| Crystal | Symmetry | Theory | Constant-volume heat capacity at 50 K [J/(mol K)] | Constant-volume heat capacity at 100 K [J/(mol K)] | Constant-volume heat capacity at 200 K [J/(mol K)] | Constant-volume heat capacity at 298 K [J/(mol K)] | Constant-volume heat capacity at 600 K [J/(mol K)] | Constant-volume heat capacity at 1000 K [J/(mol K)] | lab value |
|---|---|---|---|---|---|---|---|---|---|
| guanajuatite (bismuth triselenide) (Bi2Se3) | - | r²SCAN+rVV10 | 65.0 | 101.5 | 118.0 | 121.5 | 124.0 | 124.5 | Bi2Se3 (R-3m): heat capacity = 124.3 J/(mol K) (298 K) |
| V3K2O8 fresnoite | - | r²SCAN+U | 68 | 130 | 204 | 244 | 295 | 312 | - |
| SnTa3 | Pm-3n | r2SCAN | 40.8 | 75.2 | 92.4 | 96.4 | 98.8 | 99.6 | - |
| ramsdellite-type titania (TiO2) | - | r2SCAN | 5.1 | 18.0 | 41.7 | 54.9 | 68.4 | 72.3 | TiO2 (rutile, P42/mnm): heat capacity = 56.7 J/(mol K) |
| ZnBaOTe | P63mc | r²SCAN+rVV10 | 37.6 | 64.8 | 85.2 | 92.0 | 97.6 | 98.8 | - |
| LaCs3I6 | P42/m | r²SCAN+rVV10 | 191 | 230 | 244 | 247 | 249 | 249 | - |
| CuPtGaO4 | Imma | r2SCAN | 23.8 | 54.6 | 105.0 | 134.4 | 162.4 | 170.1 | - |
| MnZr(AsO4)2 | I-4m2 | r²SCAN+U | 29 | 92 | 175 | 218 | 271 | 288 | - |
| Ac3O4I | P4/mmm | r2SCAN | 62.4 | 106.4 | 156.0 | 176.0 | 192.8 | 196.8 | - |
| AgMnSnS4 | Imma | r2SCAN | 45.5 | 96.6 | 144.9 | 159.6 | 170.8 | 172.9 | - |
| barite-type potassium chlorate(VII) (KClO4) | - | r2SCAN | 40.8 | 64.2 | 85.2 | 102.0 | 129.6 | 141.6 | heat capacity = 112.4 J/(mol K) (298.15 K, evaluated compilation) |
| warwickite-type MgScO4B | - | r2SCAN | 8.4 | 36.4 | 85.4 | 114.1 | 151.2 | 165.2 | - |
| RuNdBa2O6 | C2/m | r2SCAN | 55 | 113 | 178 | 208 | 237 | 245 | - |
| PbBAsO5 | P31 | r2SCAN | 35.2 | 65.6 | 106.4 | 134.4 | 175.2 | 189.6 | - |
| MgZnGeO4 | P4122 | r2SCAN | 10.5 | 39.2 | 93.8 | 126.7 | 159.6 | 168.7 | - |
| Y3RhO6 | R-3 | r2SCAN | 24 | 76 | 157 | 197 | 234 | 244 | - |